DFT results

At the HSE06 level, rubidium acetylide (Rb2C2) [Pnma, orthorhombic] shows a theoretical band gap of 4.87 eV. At the GW (G₀W₀@r2SCAN) level, ordered Ga0.25Al0.75N [P-43m, cubic] shows a theoretical band gap of 5.05 eV. In experiments on Ga0.25Al0.75N (alloy, P63mc), the band gap is 5.2 eV (film, doped, 295 K, photoluminescence). According to HSE06, Na4LiPa3Te8 [R-3m, rhombohedral] has a theoretical band gap of 0.00 eV. At the r2SCAN level, SmPtGe [Pnma, orthorhombic] (remark: 4f levels left out) shows a theoretical band gap of 0.00 eV. According to HSE06, a thin (100)-oriented layer of Zr3Ga3Al (~10 Å thick, indexed on the ordered crystal's axes, outermost Al replaced by In) has a theoretical band gap of 0.00 eV. At the HSE06 level, Cs2RbAs2 [C2/c] shows a theoretical band gap of 0.48 eV. At the HSE06 level, InGaAl2N4 [P-42m, tetragonal] ((110)-plane biaxial strain: +0.8%) shows a theoretical band gap of 3.01 eV. According to RS-DDH, delafossite silver indium oxide has a theoretical band gap of 1.95 eV. Experimentally, AgInO2 (R-3m) has an optical gap of 1.9 eV (optical onset). According to r2SCAN, Pt5TiGe3 [Amm2] (on the lattice of Pt5NiGe3) has a theoretical band gap of 0.00 eV. At the HSE06 level, NaPu(PO4)2 [C2/m, monoclinic] shows a theoretical band gap of 1.90 eV. According to HSE06, ordered ScAs0.25P0.75 [Cmmm, orthorhombic] has a theoretical band gap of 0.00 eV. According to HSE06, TmAsSe [Pnma, orthorhombic] (remark: 4f levels left out) has a theoretical band gap of 0.00 eV. At the HSE06 level, indium(I) bromide (InBr) [I4_1/amd, tetragonal] shows a theoretical band gap of 1.35 eV. As measured, InBr (Cmcm) has a band gap of 2.13 eV (an indirect exciton gap, at 2 K, by wavelength-modulated absorption, on a single crystal). According to HSE06, Cu2Te2Se [C2/m, monoclinic] (keeping the Ag2Te2Se lattice) has a theoretical band gap of 0.00 eV. At the HSE06 level, Bi2Sb2TeSe5 [P2_1/m, monoclinic] shows a theoretical band gap of 1.05 eV. At the GW (G₀W₀@HSE06) level, PdPbF6 [R-3, rhombohedral] ((0001)-plane biaxial strain: +2%) shows a theoretical band gap of 5.32 eV.